Calculated properties

Calculations on HgZnS2 in P3m1, #156 with PBE+D4 yield an energy of formation of -0.51 eV/atom.
When LiOH (P4/nmm) is measured, the formation enthalpy is -487.4 kJ/mol (powder, 298.15 K, solution calorimetry in water). With r²SCAN+D4, we obtain for LiOH in P4/nmm an energy of formation of -1.66 eV/atom.
With DFT (r2SCAN), we obtain for Cs2Nb3Sn5Br in R-3m an energy of formation of -0.44 eV/atom.
With BEEF-vdW, we obtain for LaScTe3 in Pnma an energy of formation of -1.42 eV/atom.
As measured, CsI (Pm-3m) has a formation enthalpy of -342 kJ/mol, or -1.77 eV/atom (298 K). Calculations on caesium iodide in Cmcm, #63 with DFT-PBE yield an energy of formation of -1.54 eV/atom.
With DFT (r2SCAN), we obtain for Ra2PdPt in P-3m1, #164 an energy of formation of -0.63 eV/atom.
Calculations on rubidium iodate in R3m, #160 with DFT (r2SCAN) yield an energy of formation of -1.01 eV/atom.
With DFT (r2SCAN), we obtain for Ti2CuAl5 in P4/mmm, #123 an energy of formation of -0.45 eV/atom.
With DFT (r2SCAN), we obtain for CaSbO2Cl in Pbcm, #57 an energy of formation of -2.28 eV/atom.
With DFT (r2SCAN), we obtain for MoTcRh2 in I-4m2 an energy of formation of -0.09 eV/atom.
Calculations on CaSbS2Br in Pnma, #62 with r²SCAN+rVV10 yield an energy of formation of -1.33 eV/atom.
With MACE-MPA-0 (machine-learned potential), we obtain for Ni3Sc2S2 in R-3m, #166 an energy of formation of -0.75 eV/atom.
Calculations on MgHfN2 in R-3m, #166 with DFT-PBE yield an energy of formation of -1.40 eV/atom.
With DFT-PBE, we obtain for PtSbTe in P213 an energy of formation of -0.39 eV/atom.
Calculations on KBaHg2Sn2 in P-3m1, #164 with DFT (r2SCAN) yield an energy of formation of -0.44 eV/atom.
When Pd2In3 (P-3m1) is measured, the formation enthalpy is -276.1 kJ/mol (powder, 320 K, tin solution calorimetry). With DFT (r2SCAN), we obtain for Pd2In3 in P-3m1, #164 an energy of formation of -0.56 eV/atom.
Calculations on lanthanum diiodide in I4/mmm, #139 with DFT (r2SCAN) yield an energy of formation of -1.64 eV/atom.
With DFT (r2SCAN), we obtain for GdIrB4 in Cmmm, #65 an energy of formation of -0.62 eV/atom.
Calculations on BaAgCoF6 in I-4, #82 with r²SCAN+U yield an energy of formation of -2.64 eV/atom.
With r²SCAN+rVV10, we obtain for CaSiO2(OH)2 in Fdd2, #43 an energy of formation of -2.39 eV/atom.
Calculations on SrCdSi in P-6m2, #187 with PET-MAD-S 1.6 (machine-learned potential) yield an energy of formation of -0.41 eV/atom.
With DFT (r2SCAN), we obtain for Cd2NiO4 in Fd-3m, #227 an energy of formation of -0.88 eV/atom.
Calculations on ZrTi(CN2)N2 in P3m1, #156 with r²SCAN+rVV10 yield an energy of formation of -1.17 eV/atom.
Experimentally, UO3 (phase not stated) has a formation enthalpy of -294 kcal/mol (298 K). With DFT (r2SCAN), we obtain for uranic oxide in P2/m, #10 an energy of formation of -3.21 eV/atom.
Calculations on Rb5Cd2Tl11 in Amm2, #38 with DFT (r2SCAN) yield an energy of formation of -0.16 eV/atom.
With DFT (r2SCAN), we obtain for YRu2As2 in I4/mmm, #139 an energy of formation of -0.79 eV/atom.
Calculations on Li7Mg4N5 in R3m, #160 with DFT (r2SCAN) yield an energy of formation of -0.67 eV/atom.
With r²SCAN+rVV10, we obtain for TlSbO3 in P-31c an energy of formation of -1.43 eV/atom.
Calculations on Na2O2·2H2O in C2/m, #12 with r²SCAN+rVV10 yield an energy of formation of -1.16 eV/atom.
With DFT-PBEsol, we obtain for InGaAlP3 in Imm2, #44 an energy of formation of -0.37 eV/atom.
Calculations on HfZrC in R3m, #160 with PET-OMAD-S (machine-learned potential) yield an energy of formation of -0.70 eV/atom.
Calculations on RbAg3TeSe in C2/m with r²SCAN+rVV10 yield an energy of formation of -0.49 eV/atom.